Computed values

[GGA-PBEsol] Hf2P4Pd4Ti (Pm), [001] axis strained uniaxially by -0.75%: E_strained − E_unstrained = 0.671 meV per atom, stress along the uniaxial loading direction (positive for tension) = -1.777 GPa
[r2SCAN+rVV10] orthorhombic indium monosulfide: V/N = 23.7 Å³ per atom [expt.: volume = 23.29 Å³/atom (diffraction)]
[r²SCAN] GeS3Te2Y6 (C2/m): 400–700 nm absorption cross section per volume of a sphere in water in the small-particle limit = 22 μm²/μm³, 700–1350 nm absorption cross section per volume of a sphere in water in the small-particle limit = 13 μm²/μm³
[r²SCAN] WC-type vanadium nitride: V/N = 8.5 Å³ per atom [expt.: VN (Fm-3m): volume = 8.82 Å³/atom (293 K, diffraction)]
[r2SCAN+SOC] HfS5SeZr (Pm), holes in the valence band (remark: The undoped crystal's own electrons and holes change the coefficient by 10 μV/K or more up to 10¹⁸ per cm³ at 900 K, and the second set's often at heavier doping and lower temperature too. Those values hang on the gap, and on giving electrons and holes the same relaxation time. r2SCAN usually makes a gap too narrow. HSE06 gives these bands a gap of 1.76 eV): peak relaxation-time-normalized power factor at 300 K = 13 ×10¹⁰ W/(m K² s), peak relaxation-time-normalized power factor at 600 K = 26 ×10¹⁰ W/(m K² s), peak relaxation-time-normalized power factor at 900 K = 38 ×10¹⁰ W/(m K² s)
[HSE06] AgNi3 (Pm-3m): lowest Γ-point phonon frequency excluding acoustic modes (imaginary reported as negative) = 148.7 cm-1
[r²SCAN] Ag2CuAsO4 (P1): silver phonon band centre = 81 cm-1, copper phonon band centre = 159 cm-1, arsenic phonon band centre = 307 cm-1, oxygen phonon band centre = 420 cm-1
[GGA-PBEsol] CaO3Sr2 (P-3m1), under biaxial strain of -1% in the (0001) plane: lowest Γ-point phonon frequency excluding acoustic modes (imaginary reported as negative) = 100.7 cm-1, direction-averaged lattice contribution to the thermal conductivity at 300 K = 8.178 W m-1 K-1, phonon thermal conductivity perpendicular to the c-axis at 300 K = 8.301 W m-1 K-1, c-axis κ_lat at 300 K = 7.930 W m-1 K-1, mean phonon thermal conductivity κph at 300 K, excluding phonon-isotope scattering = 8.209 W m-1 K-1
[r2SCAN+SOC] Ni5Pt6 (P2/m): spin part of the magnetisation = 0.52 T
[r2SCAN+rVV10] CdS(100) [F-43m]/MgSiAs2(001) [I-42d] heterojunction, lattice match 2 (remark: not checked against measurements): valence-band edge of CdS above that of MgSiAs2 = -0.75 eV, conduction-band edge of CdS above that of MgSiAs2 = -0.68 eV
[r2SCAN+rVV10] sodium telluride (Fm-3m): one-dimensional rms displacement of Na atoms at 298 K = 0.154 Å, one-dimensional rms displacement of Te atoms at 298 K = 0.127 Å
[r²SCAN] Sr3ScRu2O9 (P-3m1): computed bandgap = 0.00 eV